First-principles data

r2SCAN+U predicts that β-BiFeO₃ has a dω/dP of the highest-frequency phonon of 5.8 cm-1/GPa, a Grüneisen parameter of the highest-frequency mode of 1.70, a minimum mode Grüneisen parameter for frequencies at or above 50 cm-1 of 0.7 and an incompressibility of 181 GPa. When BiFeO3 (R3c) is measured, the bulk modulus is 100 GPa (powder, synchrotron XRD in a diamond anvil cell at room temperature).